Formula	Symmetry	Case	Theory	Remark	Result	experimental value
cubic CaCu₃Ru₄O₁₂	Im3̄, No. 204	-	r²SCAN	-	bulk over shear modulus 2.41; longitudinal sound speed 7.40 km/s; transverse sound speed 3.83 km/s; mean sound speed 4.28 km/s; Debye temperature 589 K; minimum lattice thermal conductivity 1.8 W/(m K)	Debye temperature 451 K (polycrystal, calorimetric, C = γT + βT³ fit above 2 K)
sarcopside Fe₃(PO₄)₂	-	T/K = 600	r2SCAN+U	-	lattice thermal conductivity (a) 2.5 W/(m K); lattice thermal conductivity (b) 2.7 W/(m K); lattice thermal conductivity (c) 2.2 W/(m K)	-
monoclinic KNaTiO₃	C2/c, No. 15	-	HSE06	without LO-TO splitting	top optical phonon 820 cm⁻¹	-
rhombohedral CuNi₂Mn₃(PO₄)₆	R3, No. 146	-	r²SCAN	-	volume 11.3 Å³ per atom	-